Calculated properties

compound, symmetry, lab value, method, remark, result
I1 S1 Sm1, R-3m, -, HSE06 hybrid DFT, 4f levels left out, theoretical least direct gap 3.61 eV; theoretical band gap with spin-orbit coupling 3.18 eV; theoretical least direct gap with spin-orbit coupling 3.50 eV
ordered LiSrAs0.5P0.5, P-6m2, -, HSE06 hybrid DFT, -, theoretical least direct gap 2.04 eV; theoretical band gap with spin-orbit coupling 1.91 eV
CsMoSbO6, Ima2, -, HSE06 hybrid DFT, -, theoretical least direct gap 3.94 eV; theoretical band gap with spin-orbit coupling 3.87 eV; theoretical least direct gap with spin-orbit coupling 3.90 eV
Cr1 Na2 Pa2 Se6, P-1, -, HSE06 hybrid DFT, -, theoretical least direct gap 1.98 eV
Ge4Se3S, P-1, "GeS0.25Se0.75 (alloy, Pnma): band gap 1.27 eV (nanostructure, diffuse reflectance)", HSE06 hybrid DFT, -, theoretical least direct gap 1.47 eV; theoretical band gap with spin-orbit coupling 1.46 eV
Au1 Cl2 S2, P-1, -, r2SCAN+rVV10, -, theoretical least direct gap 1.02 eV; theoretical band gap with spin-orbit coupling 0.97 eV
Zn3In2Se6, R3, -, HSE06 hybrid DFT, -, theoretical least direct gap 1.86 eV; theoretical band gap with spin-orbit coupling 1.76 eV
F9 Hg1 Rb3 Zn2, P-3m1, -, HSE06 hybrid DFT, -, theoretical least direct gap 4.59 eV; theoretical band gap with spin-orbit coupling 4.18 eV; theoretical least direct gap with spin-orbit coupling 4.53 eV
C24H26Cl2CoN4O16, P-1, -, HSE06 hybrid DFT, -, theoretical least direct gap 2.85 eV
Cs6GaAl3As2Se6, P21, -, HSE06 hybrid DFT, -, theoretical least direct gap 2.44 eV; theoretical band gap with spin-orbit coupling 2.44 eV
K2 S2, P63/mmc, -, HSE06 hybrid DFT, -, theoretical least direct gap 2.74 eV; theoretical band gap with spin-orbit coupling 2.71 eV
Ag3 F12 Fe3 O3 Sc2, R32, -, HSE06 hybrid DFT, -, theoretical least direct gap 2.49 eV
C30H28N4, P-1, -, HSE06 hybrid DFT, -, theoretical least direct gap 4.05 eV; theoretical band gap with spin-orbit coupling 3.95 eV
ordered Sb2Te1.5Se1.5, Cm, -, HSE06 hybrid DFT, -, theoretical least direct gap 0.31 eV
pseudobrookite MgTi2O5, -, band gap 3.4 eV (pseudobrookite), r2SCAN meta-GGA, -, theoretical least direct gap 3.30 eV
CaCu2Si8O20, P-421c, -, HSE06 hybrid DFT, -, theoretical least direct gap 3.32 eV; theoretical band gap with spin-orbit coupling 3.31 eV
Bi4Sb2S9, C2/c, -, HSE06 hybrid DFT, -, theoretical least direct gap 2.25 eV; theoretical band gap with spin-orbit coupling 1.62 eV; theoretical least direct gap with spin-orbit coupling 1.83 eV
perovskite RbUO3, -, -, HSE06 hybrid DFT, -, theoretical least direct gap 3.76 eV
Ga2 Se1 Si1, I-42d, -, HSE06 hybrid DFT, -, theoretical least direct gap 1.92 eV; theoretical band gap with spin-orbit coupling 1.69 eV
Ag3SeO3F3, R3, -, HSE06 hybrid DFT, -, theoretical least direct gap 1.11 eV; theoretical band gap with spin-orbit coupling 0.95 eV; theoretical least direct gap with spin-orbit coupling 1.01 eV
C9H16O4, C2/c, -, HSE06 hybrid DFT, -, theoretical least direct gap 7.00 eV; theoretical band gap with spin-orbit coupling 6.97 eV
Cl1 Hg1 Se1, P-1, -, HSE06 hybrid DFT, -, theoretical least direct gap 1.59 eV; theoretical band gap with spin-orbit coupling 1.37 eV; theoretical least direct gap with spin-orbit coupling 1.60 eV
Ca1 Ni3 O7, R-3, -, r2SCANh, -, theoretical least direct gap 2.29 eV; density 4.47 g/cm³; energy above competing phases 84 meV/atom
Mn1 Mo2 S2 Se4, Cc, -, HSE06 hybrid DFT, -, theoretical least direct gap 0.88 eV